DFT results

Ti2VHfN4 (space group I4/mmm, no. 139) / DFT (PBEsol) (remark: not the ground state; doubtful) / elastic stiffness constant C33: 642.8 GPa / elastic stiffness constant C44: 136.0 GPa / νH: 0.253 / longitudinal sound velocity vl (polycrystalline): 8.072 km s⁻¹ / polycrystalline shear wave velocity: 4.641 km s⁻¹ / θD from the mean sound velocity: 719.4 K
Pt3Ni3Mo (space group P63/m, no. 176) / DFT (r2SCAN) / imaginary part of the interband dielectric function at 3 eV: 20 / imaginary part of the interband dielectric function at 5 eV: 8.1
HgMgRbBr5 (space group C2/c, no. 15) / r2SCAN+rVV10 / Vzz at the Rb nucleus: 3.18 ×10²¹ V/m² / Rb-site field-gradient asymmetry parameter: 0.76 / magnitude of e²qQ/h at the Rb site: 10.3 MHz / position of the highest-frequency peak in the rubidium NQR spectrum: 5.60 MHz / Vzz at the Mg nucleus: -0.98 ×10²¹ V/m² / Mg-site field-gradient asymmetry parameter: 0.97
SnMoP2O8 (space group C2/m, no. 12) / r2SCAN+U (remark: has imaginary modes) / largest imaginary phonon frequency: -342 cm-1 / maximum phonon wavenumber: 1174 cm-1
MnSO7Se (space group P-3, no. 147), (0001) surface / HSE06, as a correction to r2SCAN+rVV10 / HSE06 depth of the valence band maximum below the vacuum level: 10.69 eV / depth of the HSE06 conduction band edge below the vacuum level at the most stable surface: 8.12 eV
ScPdPt2 (space group P4/mmm) / DFT (r2SCAN) / ħω_p,a: 5.0 eV / plasma energy along the c axis: 4.5 eV
C8H8INO4S (space group P-1, no. 2) / r2SCAN+rVV10 / volume: 11.1 Å^3/atom [experiment: volume = 11.80 Å³/atom (296 K, diffraction)]
CrLi2O3 (space group C2/c, no. 15) / r2SCAN+U / enthalpy of formation: -2.20 eV per atom
TmIrGe (space group Pnma) / DFT (r2SCAN) / C11: 238 GPa / C12: 75.6 GPa / C13: 114 GPa / C22: 256 GPa / C23: 141 GPa / C33: 243 GPa
L12 Fe3Ga (space group Pm-3m), spins up-up-down / DFT (PBEsol) / DOS near EF (about ±0.2 eV): 1.210 states/eV per atom / mean carrier speed at the Fermi energy: 1.852 10⁵ m/s / spin polarization P close to the Fermi level: 4.81 % / maximum local spin moment: 1.872 μB / energy relative to the FM-initialized state: 235.0 meV per Fe atom [experiment: Fe3Ga (Fm-3m): ordered moment = 2.18 μB (for Fe, 298 K, site D)]
Al3IrTi (space group Pm-3m, no. 221) / DFT (r2SCAN) / density of states at the Fermi level with spin-orbit coupling: 0.51 per eV per atom / cohesive energy per atom with spin-orbit coupling (SOC): 5.06 eV per atom
C16H21AlClN (space group P-1, no. 2) / r2SCAN+rVV10 / mean Bader charge on nitrogen atoms: -1.25 e / mean Bader charge on hydrogen atoms: 0.05 e / mean Bader charge on aluminum atoms: 2.40 e / mean Bader charge on carbon atoms: -0.09 e / mean Bader charge on chlorine atoms: -0.84 e